First-principles data

zinc gallium telluride (I-42m, tetragonal) was studied in r²SCAN+rVV10, where its valence-band hole effective mass within the ab plane equals 0.37 m_0 and its m*h,∥c equals 0.52 m_0.

O(i)^0 in HfTi2O6 (Cm, monoclinic) (36-site supercell) was studied in r2SCAN, where its largest atomic shift in the host crystal equals 0.408 Å.

CuAlSTe (I212121) was studied in PET-OMat-S (machine-learned potential), where its enthalpy of formation equals -0.52 eV atom⁻¹.

PbLu2S4 (Pnma, orthorhombic) was studied in r2SCAN, where its volume equals 23.9 Å³ per atom.

Ca2Pd4InSi3 (P-4m2, tetragonal) was studied in r2SCAN, where its principal component of the electric field gradient at the calcium site equals 1.20 ×10²¹ V/m², its asymmetry parameter of the electric field gradient at Ca equals 0.30, its magnitude of e²qQ/h at the Ca site equals 1.19 MHz, its maximum calcium nuclear quadrupole resonance (NQR) frequency equals 0.252 MHz, its principal component of the electric field gradient at the indium site equals -6.99 ×10²¹ V/m² and its asymmetry parameter of the electric field gradient at In equals 0.00.

Within r2SCAN, YCuZnSi2 (I-4m2, tetragonal) is found to have an unscreened intraband plasma energy of 3.85 eV, an energy of the lowest plasmon mode of 15.90 eV, an αs (opaque sample) of 44 %, a daylight transmission at 10 nm thickness of 25 %, a width of the hyperbolic frequency range of 0.00 eV and an average imaginary part of the interband relative permittivity (800–2500 nm) of 34.

VF4 (Cmmm) was studied in r²SCAN+U+rVV10, where its electron effective mass along the c axis equals 15 m_0, its me* along b equals 17 m_0 and its electron effective mass along [100] equals 32 m_0.

Within PBEsol, Pt3Au5 (R-3m, rhombohedral) (remark: doubtful) is found to have a N(E) within ~0.2 eV of EF of 0.479 states/eV per atom.

Within r²SCAN+rVV10, SrY2Se3 (Immm) is found to have an interband imaginary permittivity ε″ at 0.5 eV of 5.0, an interband imaginary permittivity ε″ at 0.75 eV of 19, an interband imaginary permittivity ε″ at 1 eV of 6.6, an interband imaginary permittivity ε″ at 1.25 eV of 2.7, an interband imaginary permittivity ε″ at 1.5 eV of 1.6 and an interband imaginary permittivity ε″ at 2 eV of 1.1.

Sc4CAs (C2/c, monoclinic) was studied in r2SCAN, where its average QTAIM charge of Sc equals 1.19 e, its average QTAIM charge of C equals -2.48 e and its average QTAIM charge of As equals -2.29 e.

Within PBEsol, LiNbO3-type magnesium titanium trioxide (R3c, rhombohedral) ((10-10) plane strained biaxially by -1%) (remark: without LO-TO splitting) is found to have an ω_max(Γ) of 789 cm^-1. In the lab, unstrained MgTiO3 (R-3) shows a highest zone-centre phonon of 714 cm⁻¹ (powder, 293 K, Raman spectroscopy).

Ni9SnSi2 (P4/mmm, tetragonal) was studied in r2SCAN, where its minimum Ni–Si interatomic distance equals 2.42 Å, its closest Ni–Ni contact distance equals 2.43 Å and its minimum Ni–Sn interatomic distance equals 2.51 Å.

Within TM, the (110) surface of NaBH3 (P-1) (11.2 Å film) (remark: doubtful) is found to have a calculated minimum direct energy gap of 2.022 eV.

YPtCu (Cmcm, orthorhombic) was studied in r2SCAN, where its 4d orbital population per Y atom (occupied states) equals 2.1, its centroid of the occupied Y 4d PDOS (EF = 0) equals -2.83 eV, its 5d orbital population per Pt atom (occupied states) equals 9.1, its centroid of the occupied Pt 5d PDOS (EF = 0) equals -3.59 eV, its 3d orbital population per Cu atom (occupied states) equals 9.7 and its centroid of the occupied Cu 3d PDOS (EF = 0) equals -2.74 eV.

CsYHgSe3 (Cmcm, orthorhombic) (temp. 300 K) was studied in r²SCAN+rVV10, where its κL along a in a single 100 nm grain equals 1.2 W m-1 K-1, its lattice thermal conductivity along the b axis within a single 100 nm grain equals 0.39 W m-1 K-1 and its phonon thermal conductivity in the c direction inside one 100 nm grain equals 0.95 W m-1 K-1.

NbNi3Se4 (P-43m, cubic) was studied in r2SCAN, where its K0 equals 44 GPa.